Computed values

Formula; Space group; System; Method; Remark; Result; lab value
V6PdSi; Pm-3, #200; -; DFT (r2SCAN); -; DOS at E_F 1.22 per eV per atom; -
AgCu2TeSe; P2_1/m, #11; -; DFT (r2SCAN); -; "Im ε_inter at ħω = 0.5 eV 28; Im ε_inter at ħω = 0.75 eV 13; Im ε_inter at ħω = 1 eV 6.0; Im ε_inter at ħω = 1.25 eV 4.9; Im ε_inter at ħω = 1.5 eV 4.6; Im ε_inter at ħω = 2 eV 1.0"; -
K3ReO5; P3_121, #152; -; DFT (r2SCAN); -; "nearest-neighbour Re–O distance 1.79 Å; nearest-neighbour K–O distance 2.62 Å"; -
Ga4As3Sb; I-42m, #121; neutral missing Sb atom, 40-site supercell; hybrid DFT (HSE06); doubtful: a hybrid seldom loses a moment, so this one has probably kept a false state from its start; "theoretical largest spacing between adjacent energy levels near the Fermi level 1.024 eV; theoretical gap between the highest occupied and lowest unoccupied levels 0.000 eV; cell spin magnetic moment 0.000 Bohr magnetons; maximum local spin moment 0.000 Bohr magnetons"; GaAs0.75Sb0.25 (alloy, F-43m): band gap 1.08 eV (film, 300 K, photoemission)
Rb2ReI2Cl4; C2/m; -; r²SCAN+rVV10; -; energy separation to the next valence band of the same spin 0.00 eV; -
C2/c Y2MoO6(100) on P63mc GaN(11-20); -; -; r²SCAN+rVV10; -; "work of separation per unit area 2.20 J/m²; minimum distance across the interface d_min 1.85 Å; dipole potential step across the interface -0.64 eV"; -
TlPuGeS3; P21/m; -; r²SCAN+rVV10; -; total magnetic moment per atom 0.00 μB/atom; -
AcCl3; P63/m; -; r²SCAN+rVV10; -; "average Ac Bader charge 2.27 e; average Cl Bader charge -0.76 e"; -
NaLiFe(PO4)F; Pnma, #62; -; r²SCAN+U; -; cell volume per atom 11.0 Å³ per atom; volume 11.11 Å³/atom (300 K, diffraction)
non-crystalline Ag21As34Se23S22 (at.%); -; -; r²SCAN+rVV10; a learned potential made the glass; "harmonic vibrational heat capacity per unit mass at 100 K 0.234 J g⁻¹ K⁻¹; harmonic vibrational heat capacity per unit mass at 150 K 0.279 J g⁻¹ K⁻¹; harmonic vibrational heat capacity per unit mass at 200 K 0.301 J g⁻¹ K⁻¹; harmonic vibrational heat capacity per unit mass at 250 K 0.314 J g⁻¹ K⁻¹; harmonic vibrational heat capacity per unit mass at 300 K 0.321 J g⁻¹ K⁻¹; harmonic vibrational heat capacity per unit mass at 400 K 0.329 J g⁻¹ K⁻¹"; -
Y2Pd6As3; P-62m, #189; -; DFT (r2SCAN); -; "avg. Bader vol. (Y) 15.6 Å^3; avg. Bader vol. (Pd) 18.9 Å^3; avg. Bader vol. (As) 18.8 Å^3"; -
cubic GaP; -; Te replacing P neighboring the H interstitial; hybrid DFT (HSE06); Te_P–H_i(+2) is lower with its parts further apart; magnetic moment (q = +2) 0 Bohr magnetons; -
CsScO2; P4/nmm; -; DFT (r2SCAN); -; "lowest ω_opt(Γ) (< 0 if imaginary) 62.24 1/cm; isotropic average of the lattice thermal conductivity tensor at 300 K 4.574 W/m-K; lattice thermal conductivity perpendicular to the c axis at 300 K 6.022 W/m-K; average κ_L at 300 K (isotopically pure) 4.583 W/m-K"; -
(11-20)-oriented BaNb4O11 surface; P6_322, #182; -; DFT (r2SCAN); -; surface ionization energy 6.65 eV; -
(210)-oriented cubic perovskite KMnF3 surface; -; terminated by a half layer of KF, with MnF2 beneath; r²SCAN+U; -; local magnetic moment of the topmost Mn atoms 4.00 Bohr magnetons; -
cassiterite (SnO2); -; Al replacing Sn neighboring N replacing O; hybrid DFT (HSE06); -; pair binding energy (> 0 is attractive) for Al_Sn′ + N_O^× ⇌ (Al_Sn-N_O)′ 0.07 eV; -
Fe6Rh5Pd; Immm; -; r²SCAN with spin–orbit coupling; -; "magnetic anisotropy energy density 0.11 MJ/m³; E_MCA 0.019 meV per magnetic atom; magnetic anisotropy field H_K 0.15 T; magnetic hardness parameter κ 0.20; upper limit of the energy product 205 kJ/m³; spin-only saturation magnetization μ₀M_s 1.83 T"; -
TbCrTeO6; P-31c; -; r²SCAN+U; -; cell volume per atom 12.4 Å³ per atom; -
EuBr2; P4/n; -; r²SCAN+rVV10; -; "avg. Bader vol. (Eu) 20.8 Å^3; avg. Bader vol. (Br) 35.1 Å^3"; -
Cu4HfSe4; I-42m, #121; -; DFT (r2SCAN); -; "effective mass of electrons in the (001) plane 0.27 m0; m_e* along c 0.69 m0"; -
Al5P3As2; C2, #5; neutral missing As atom, 30-site supercell; DD-r²SCANH; -; "theoretical gap between the highest occupied and lowest unoccupied levels 1.014 eV; cell spin magnetic moment 1 Bohr magnetons; maximum local spin moment 0.065 Bohr magnetons"; -
U2PH2S; P-3m1, #164; -; DFT (r2SCAN); -; total magnetic moment per atom 0.00 μB/atom; -
MnIrGe; P63/mmc; -; r²SCAN+rVV10; -; total magnetic moment per atom 0.00 μB/atom; -
CsRe(PO4)2; P-3, #147; -; DFT (r2SCAN); -; bulk modulus K 31 GPa; -